When VCl3 (R-3) is calculated with PBEsol+DMFT on the frontier bands at 600 K, paramagnetic, the instantaneous local moment √⟨m_z²⟩ from DMFT for the frontier bands is 2 μB, the frontier-band DMFT gap in the paramagnetic phase is 2.6 eV and the long-lived local moment from DMFT on the frontier bands is 2 μB. When VCl3 (R-3) is measured, the band gap is 2.08 eV (film, 1 layer, 4.3 K, scanning tunnelling spectroscopy).